First-principles data

Calculations on BaCa₂V₂O₈ (space group R3̄) with HSE06 yield a high-frequency dielectric constant of 3.54, an optical index n of 1.88, a birefringence of 0.013, a reflectance in the transparent region below the gap of 0.093 and an electronic polarizability α_e of 19.4 Å³ per formula unit. Calculations on K₂AgVS₄ (space group Fddd) with rVV10 yield an average volume per atom of 25.7 Å3/atom. In experiments on it, the volume is 26.18 Å³/atom (diffraction).